hexagonal TlPdLa in P6̄2m | PBEsol with spin–orbit coupling | electron–phonon coupling constant λ: 0.56 | proportion of the total e-ph coupling strength λ carried by the three lowest-lying branches: 24 % | critical temperature for superconductivity: 1.1 K | anisotropic superconducting transition temperature: 1.1 K | superconducting transition temperature from the McMillan formula: 1.2 K | superconducting transition temperature from the Allen–Dynes formula: 1.2 K
monoclinic WTa in P2₁/m | PBEsol with spin–orbit coupling | electron–phonon coupling constant λ: 0.37 | proportion of the total e-ph coupling strength λ carried by the three lowest-lying branches: 34 % | critical temperature for superconductivity: 0.16 K | anisotropic superconducting transition temperature: 0.19 K | superconducting transition temperature from the McMillan formula: 0.19 K | superconducting transition temperature from the Allen–Dynes formula: 0.19 K
rhombohedral BiY₂Sb in R3̄m | r2SCAN meta-GGA | electron–phonon coupling constant λ: 0.10 | proportion of the total e-ph coupling strength λ carried by the three lowest-lying branches: 24 % | critical temperature for superconductivity: 0.00 K | anisotropic superconducting transition temperature: 0.00 K | Sommerfeld constant γ including the electron-phonon factor (1 + λ): 1.1 mJ/(K² mol of formula units) | total density of states at E_F (spin up + spin down): 0.11 per eV per atom
rock-salt yttrium bismuthide | r2SCAN meta-GGA | electron–phonon coupling constant λ: 0.09 | proportion of the total e-ph coupling strength λ carried by the three lowest-lying branches: 33 % | critical temperature for superconductivity: 0.00 K | anisotropic superconducting transition temperature: 0.00 K | Sommerfeld constant γ including the electron-phonon factor (1 + λ): 0.57 mJ/(K² mol of formula units) | total density of states at E_F (spin up + spin down): 0.11 per eV per atom
tetragonal Ir₂BaP₂ in I4/mmm | r2SCAN meta-GGA | electron–phonon coupling constant λ: 0.59 | proportion of the total e-ph coupling strength λ carried by the three lowest-lying branches: 32 % | critical temperature for superconductivity: 2.2 K | anisotropic superconducting transition temperature: 2.5 K | superconducting transition temperature from the McMillan formula: 2.7 K | superconducting transition temperature from the Allen–Dynes formula: 2.7 K; vs lab value: superconducting temperature = 2.1 K (by resistivity and magnetisation, on a polycrystal)
orthorhombic Ni₄TbSi in Cmmm | r2SCAN meta-GGA | electron–phonon coupling constant λ: 0.27 | proportion of the total e-ph coupling strength λ carried by the three lowest-lying branches: 19 % | superconducting critical temperature T_c in the absence of 4f moments: 0.00 K | anisotropic superconducting T_c neglecting 4f magnetic moments: 0.00 K | Sommerfeld constant γ including the electron-phonon factor (1 + λ): 11 mJ/(K² mol of formula units) | total density of states at E_F (spin up + spin down): 0.58 per eV per atom
cubic Tb₃SiBr₃ in I4₁32 | r2SCAN meta-GGA | electron–phonon coupling constant λ: 0.26 | proportion of the total e-ph coupling strength λ carried by the three lowest-lying branches: 4 % | superconducting critical temperature T_c in the absence of 4f moments: 0.00 K | anisotropic superconducting T_c neglecting 4f magnetic moments: 0.00 K | Sommerfeld constant γ including the electron-phonon factor (1 + λ): 6.9 mJ/(K² mol of formula units) | total density of states at E_F (spin up + spin down): 0.33 per eV per atom
orthorhombic In₄Ni₂CaSr in Amm2 | r2SCAN meta-GGA | electron–phonon coupling constant λ: 0.29 | proportion of the total e-ph coupling strength λ carried by the three lowest-lying branches: 29 % | critical temperature for superconductivity: 0.00 K | anisotropic superconducting transition temperature: 0.00 K | Sommerfeld constant γ including the electron-phonon factor (1 + λ): 11 mJ/(K² mol of formula units) | total density of states at E_F (spin up + spin down): 0.44 per eV per atom
orthorhombic Ag₂Mg₅La in Immm | r2SCAN meta-GGA | electron–phonon coupling constant λ: 0.38 | proportion of the total e-ph coupling strength λ carried by the three lowest-lying branches: 35 % | critical temperature for superconductivity: 0.13 K | anisotropic superconducting transition temperature: 0.14 K | superconducting transition temperature from the McMillan formula: 0.16 K | superconducting transition temperature from the Allen–Dynes formula: 0.16 K
hexagonal Cu₂La₂GeSi in P6̄m2 | r2SCAN meta-GGA | electron–phonon coupling constant λ: 0.21 | proportion of the total e-ph coupling strength λ carried by the three lowest-lying branches: 23 % | critical temperature for superconductivity: 0.00 K | anisotropic superconducting transition temperature: 0.00 K | Sommerfeld constant γ including the electron-phonon factor (1 + λ): 4.1 mJ/(K² mol of formula units) | total density of states at E_F (spin up + spin down): 0.24 per eV per atom
tetragonal Nb₅S₄ in I4/m | r2SCAN meta-GGA | electron–phonon coupling constant λ: 0.77 | proportion of the total e-ph coupling strength λ carried by the three lowest-lying branches: 34 % | critical temperature for superconductivity: 6.7 K | anisotropic superconducting transition temperature: 7.5 K | superconducting transition temperature from the McMillan formula: 7.2 K | superconducting transition temperature from the Allen–Dynes formula: 7.5 K
tetragonal Au₂AgMg in I4/mmm | r2SCAN meta-GGA | electron–phonon coupling constant λ: 0.27 | proportion of the total e-ph coupling strength λ carried by the three lowest-lying branches: 44 % | critical temperature for superconductivity: 0.00 K | anisotropic superconducting transition temperature: 0.00 K | Sommerfeld constant γ including the electron-phonon factor (1 + λ): 3.2 mJ/(K² mol of formula units) | total density of states at E_F (spin up + spin down): 0.27 per eV per atom
monoclinic Nb6C5 in C2/m | r2SCAN meta-GGA | electron–phonon coupling constant λ: 0.54 | proportion of the total e-ph coupling strength λ carried by the three lowest-lying branches: 14 % | critical temperature for superconductivity: 3.4 K | anisotropic superconducting transition temperature: 3.7 K | superconducting transition temperature from the McMillan formula: 4.0 K | superconducting transition temperature from the Allen–Dynes formula: 4.1 K; vs lab value: Nb6C5 (phase not stated): superconducting temperature = 8.3 K (NbC0.83 with ordered carbon vacancies)
orthorhombic AlIrRhY₂ in Imm2 | r2SCAN meta-GGA | electron–phonon coupling constant λ: 0.52 | proportion of the total e-ph coupling strength λ carried by the three lowest-lying branches: 30 % | critical temperature for superconductivity: 1.2 K | anisotropic superconducting transition temperature: 1.7 K | superconducting transition temperature from the McMillan formula: 1.4 K | superconducting transition temperature from the Allen–Dynes formula: 1.4 K
moncheite (platinum ditelluride) | r2SCAN meta-GGA | electron–phonon coupling constant λ: 0.34 | proportion of the total e-ph coupling strength λ carried by the three lowest-lying branches: 49 % | critical temperature for superconductivity: 0.00 K | anisotropic superconducting transition temperature: 0.00 K | Sommerfeld constant γ including the electron-phonon factor (1 + λ): 3.5 mJ/(K² mol of formula units) | total density of states at E_F (spin up + spin down): 0.37 per eV per atom
tetragonal W₃Ti in P4/mmm | PBEsol with spin–orbit coupling | electron–phonon coupling constant λ: 0.41 | proportion of the total e-ph coupling strength λ carried by the three lowest-lying branches: 34 % | critical temperature for superconductivity: 0.41 K | anisotropic superconducting transition temperature: 0.49 K | superconducting transition temperature from the McMillan formula: 0.48 K | superconducting transition temperature from the Allen–Dynes formula: 0.49 K